DFT results

Within r2SCAN, monoclinic CaSrN4 (C2) (under uniaxial strain of +2% in the [010] direction) (remark: without LO-TO splitting) is found to have a highest phonon wavenumber at q = 0 (without LO–TO splitting) of 1598 cm^-1.
Within r2SCAN, CsMoO2(NO3)3 (C2) (remark: without LO-TO splitting) is found to have a highest phonon wavenumber at q = 0 (without LO–TO splitting) of 1630 cm^-1.
Within r2SCAN, AgPd(BF4)F2 (P1) (remark: without LO-TO splitting) is found to have a highest phonon wavenumber at q = 0 (without LO–TO splitting) of 1131 cm^-1.
Within r2SCAN, tetragonal ZnAs2O4 (P42/mbc) (remark: without LO-TO splitting) is found to have a highest phonon wavenumber at q = 0 (without LO–TO splitting) of 815 cm^-1. Measurements on ZnAs2O4 (monoclinic leiteite, P21/c) find a highest zone-centre phonon of 807 cm⁻¹ (single crystal, polarised Raman microscopy).
monoclinic MoZnO4 (P2/c) was studied in r2SCANh (remark: without LO-TO splitting), where its highest phonon wavenumber at q = 0 (without LO–TO splitting) equals 905 cm^-1. Measurements on MoZnO4 (P2/c) find a highest zone-centre phonon of 878 cm⁻¹ (powder, FT-Raman).
Within r2SCAN, VInO4-III (+0.75% (100) biaxial strain) (remark: without LO-TO splitting) is found to have a highest phonon wavenumber at q = 0 (without LO–TO splitting) of 941 cm^-1. In experiments on unstrained VInO4 (Cmcm), the highest zone-centre phonon is 918 cm⁻¹ (Raman).
Within r2SCAN+rVV10, C16H10CdCl2N10S2 (P-1) (remark: without LO-TO splitting) is found to have a highest phonon wavenumber at q = 0 (without LO–TO splitting) of 3275 cm^-1.
tetragonal PdRhAs (P4/nmm) was studied in PBEsol (remark: without LO-TO splitting), where its highest phonon wavenumber at q = 0 (without LO–TO splitting) equals 295 cm^-1.